At the r²SCAN level, Sr2C3 [Fdd2] (remark: without LO-TO splitting) shows a highest phonon wavenumber at q = 0 (without LO–TO splitting) of 1699 1/cm. At the r²SCAN level, chalcopyrite InAgTe2 (-0.8% biaxial strain in the (100) plane) (remark: without LO-TO splitting) shows a highest phonon wavenumber at q = 0 (without LO–TO splitting) of 165 1/cm. When unstrained InAgTe2 (I-42d) is measured, the highest zone-centre phonon is 168 cm⁻¹ (far-infrared reflectivity). According to PET-MAD-S 1.6 (machine-learned potential), Ga2AlHf6N3 [C2/m] (remark: without LO-TO splitting) has a highest phonon wavenumber at q = 0 (without LO–TO splitting) of 538 1/cm. According to PBEsol, MoPt2-type Pt2V [Immm] (-2.25% biaxial strain in the (010) plane) (remark: without LO-TO splitting) has a highest phonon wavenumber at q = 0 (without LO–TO splitting) of 235 1/cm. According to PET-OMat-S (machine-learned potential), RhV6Si [Pm-3] (remark: without LO-TO splitting) has a highest phonon wavenumber at q = 0 (without LO–TO splitting) of 330 1/cm. At the PBEsol level, Rb3SbTe3 [R3m] (remark: without LO-TO splitting) shows a highest phonon wavenumber at q = 0 (without LO–TO splitting) of 165 1/cm. At the PBEsol level, Zn3Cd2STe4 [R3m] (remark: without LO-TO splitting) shows a highest phonon wavenumber at q = 0 (without LO–TO splitting) of 303 1/cm. At the PBEsol level, SrCuBi [P-6m2] (remark: without LO-TO splitting) shows a highest phonon wavenumber at q = 0 (without LO–TO splitting) of 177 1/cm. According to LDA, MnLiNa2H6 [P-3m1] (remark: without LO-TO splitting) has a highest phonon wavenumber at q = 0 (without LO–TO splitting) of 1691 1/cm. At the r2SCAN+U level, FeSrTeO6 [C2] (remark: without LO-TO splitting) shows a highest phonon wavenumber at q = 0 (without LO–TO splitting) of 716 1/cm. At the PET-MAD-S 1.6 (machine-learned potential) level, Ru2Al3 [I4/mmm] (remark: without LO-TO splitting) shows a highest phonon wavenumber at q = 0 (without LO–TO splitting) of 410 1/cm. At the PET-MAD-S 1.6 (machine-learned potential) level, MoAs2 [C2/m] (+1.6% biaxial strain in the (001) plane) (remark: without LO-TO splitting) shows a highest phonon wavenumber at q = 0 (without LO–TO splitting) of 266 1/cm.